First-principles data

Formula & Symmetry & System & Functional & Result & lab value \\
\hline
Cu2ZnSnS4 & I-42m & - & DFT (r2SCAN) & lowest zone-centre optic mode frequency (negative when imaginary) 75.28 1/cm & - \\
Pd2PtAu & P4/mmm, #123 & - & DFT (PBEsol) & lowest zone-centre optic mode frequency (negative when imaginary) 76.05 1/cm & - \\
LaPdZnPb2 & I-4m2, #119 & - & optB88-vdW & lowest zone-centre optic mode frequency (negative when imaginary) -58.24 1/cm & - \\
ZrZn2Al5 & I4/mmm & - & DFT (r2SCAN) & Vzz at the Zr nucleus -0.90 ×10²¹ V/m²; (Vxx − Vyy)/Vzz at the Zr site 0.00; Zr quadrupolar coupling constant CQ (absolute value) 3.85 MHz; highest Zr NQR frequency 1.15 MHz; Vzz at the Zn nucleus -1.04 ×10²¹ V/m²; (Vxx − Vyy)/Vzz at the Zn site 0.00 & - \\
CaEu2TaO6 & P21/c, #14 & - & DFT (r2SCAN) & formation enthalpy -3.35 eV/atom & - \\
Ca5Zn2Sn & I4/mcm, #140 & - & DFT (r2SCAN) & density of states at the Fermi energy including spin-orbit interaction 0.71 per eV per atom & - \\
FeSi3P5 & P1, #1 & - & r2SCAN+rVV10 & density 3.25 g/cm3; energy above the lowest-energy combination of other phases 94 meV atom⁻¹; crystal binding energy relative to isolated atoms 4.31 eV/atom & - \\
Cs5CuO2Te & P4/mmm, #123 & at p = 1.5 GPa & TPSSh & calculated VBM–CBM gap 1.82 eV & - \\
Sr3Ca2O5 & C2/m, #12 & - & DFT (r2SCAN) & density 4.44 g/cm3; energy above the lowest-energy combination of other phases 28 meV atom⁻¹; crystal binding energy relative to isolated atoms 5.42 eV/atom & - \\
MgNiSb & Pnma, #62 & - & DFT (r2SCAN) & unscreened intraband plasma energy 4.14 eV; lowest principal unscreened plasma frequency 3.85 eV; lowest plasmon excitation energy 15.09 eV; opaque-surface solar absorptance α_sol 51 %; VLT (10 nm film) 29 %; width of the hyperbolic region 0.00 eV & - \\
Y2ZnSb4 & P-4m2, #115 & - & PET-MAD-S 1.6 (machine-learned potential) & bulk modulus 59 GPa & - \\
Cl & Cmce, #64 & at p = 1.5 GPa & r2SCAN+D3(BJ) & mean atomic volume 23.5 Å3/atom & Cl (Cmce) at ambient pressure: volume 29.12 Å³/atom (160 K, diffraction) \\